Compound & Space group & Method & Remark & Result & measured \\
\hline
In6PN4Sb & P3m1, no. 156 & r²SCAN & - & ρ 6.226 g/cm^3; mean nearest-neighbor separation 2.279 angstrom; a-axis lattice constant 3.569 angstrom; c-axis lattice parameter 21.71 angstrom; avg. NN distance at the N site (4 neighbors) 2.172 angstrom & - \\
C10H18O4 & P-1, no. 2 & r2SCAN+rVV10 & - & cell volume per atom 8.1 Å3/atom & volume 8.50 Å³/atom (90 K, diffraction) \\
Pm-3m TaIr3 (110) on a F-43m ZnTe (110) substrate, coincidence cell 2 & - & r2SCAN+rVV10 & this method failed a lab check: work of separation & W_sep 2.23 J/m2 & - \\
Cu2HgSiTe3S & Cm, no. 8 & r2SCAN and r2SCAN+rVV10 & - & max. polar LO freq. 467 cm^-1 & - \\